compound & functional & mean linear thermal expansion at 300 K [ppm/K] & mean linear thermal expansion from 300 to 1000 K [ppm/K] & fully quasi harmonic thermal expansion at 300 K [ppm/K] & mean Gruneisen parameter at 300 K & thermal pressure at 300 K [MPa/K] & zero point swelling [% of volume] & observed \\
\hline
γ-nickel(II) orthosilicate & r2SCAN+U & 5.8 & 7.4 & 5.9 & 1.24 & 3.8 & 0.79 & linear thermal expansion coefficient 9.7 10⁻⁶/K (single crystal, 296 to 973 K, single-crystal X-ray diffraction) \\